{"compound": "SbBr2F", "space_group": "Cm", "method": "hybrid DFT (HSE06)", "theoretical lowest direct bandgap [eV]": 3.73}
{"compound": "KCuF2", "space_group": "I41/amd", "method": "hybrid DFT (HSE06)", "theoretical lowest direct bandgap [eV]": 3.78}
{"compound": "CuHgSCl", "space_group": "P2/m", "method": "DFT (r2SCAN)", "theoretical lowest direct bandgap [eV]": 0.64}
{"compound": "Cs2TlAlH6", "space_group": "Fm-3m", "method": "hybrid DFT (HSE06)", "theoretical lowest direct bandgap [eV]": 2.67, "theoretical energy gap including spin-orbit interaction [eV]": 1.63, "ρ [g/cm^3]": 4.81, "energy relative to competing phases [meV/atom]": 82}
{"compound": "LiNbN2", "space_group": "P21/m", "method": "hybrid DFT (HSE06)", "theoretical lowest direct bandgap [eV]": 2.24}
{"compound": "vacancy-ordered double perovskite caesium hafnium chloride", "measured": "optical gap 5.6 eV (powder, photoluminescence excitation maximum of the intrinsic 375 nm emission)", "method": "r2SCAN+rVV10", "theoretical lowest direct bandgap [eV]": 4.61}
{"compound": "KVO3", "space_group": "C2/m", "measured": "KVO3 (Pbcm): band gap 3.1 eV (powder, 295 K, diffuse reflectance)", "method": "hybrid DFT (HSE06)", "theoretical lowest direct bandgap [eV]": 4.69}
{"compound": "CsRbNaSb", "space_group": "P-3m1", "method": "HSEsol", "theoretical lowest direct bandgap [eV]": 0.96, "theoretical energy gap including spin-orbit interaction [eV]": 0.78, "ρ [g/cm^3]": 3.59, "energy relative to competing phases [meV/atom]": 0}